First-principles data

AgIn3Ga (space group Cmce) by r2SCAN -> resistivity times mean free path along worst axis 17.4 ×10⁻¹⁶ Ω m²
YScPt4Al2 (space group P-6m2) by r2SCAN -> reflectance (450 nm) 44 %, reflectance (550 nm) 46 %, reflectance (633 nm) 53 %, reflectance (650 nm) 54 %
farringtonite-type cobalt orthophosphate by r2SCAN+U -> shear modulus 34.8 GPa, Young's modulus 92.2 GPa, Poisson ratio 0.32, density 3.80 g/cm³, hydrostatic bulk modulus 80.8 GPa, universal anisotropy index 0.52 [experimental value: density 3.8 g/cm³ (monoclinic), bulk modulus 75 GPa (farringtonite-type monoclinic, 300 K, high-pressure powder XRD)]
Ta3C2 (space group P6_3/mmc) by r2SCAN -> shear modulus 166 GPa, Young's modulus 418 GPa
HfSn3S5Se3 (space group Pm), neutral Se antisite on the S site (site 5 of 5), pure-element reservoirs, 36-atom supercell by rVV10 -> formation energy 0.31 eV
SrCu2O4 (space group I4_1/a), O vacancy by r2SCAN with HSE06 band edges (remark: further charges may be stable) -> zero phonon line (hole capture at charge 0) 1.56 eV, relaxation energy (hole capture at charge 0) 0.25 eV, mean phonon energy (hole capture at charge 0) 49 meV, lower bound on the Huang Rhys factor (hole capture at charge 0) 5.1, classical barrier to nonradiative capture (hole capture at charge 0) 1.73 eV, emission peak if radiative (hole capture at charge 0) 1.31 eV
Ti2ZrZn3 (space group P4/mmm), on the lattice of Ti2NbZn3 by r2SCAN -> mean distance to the nearest neighbour 2.736 Å, mean distance from the Zr site to its 12 nearest neighbours 2.870 Å
YTa2N4 (space group Cmcm) by r2SCAN -> density 10.30 g/cm³, energy above competing phases -86 meV/atom, cohesive energy 7.17 eV/atom, states at Fermi level 0.16 per eV per atom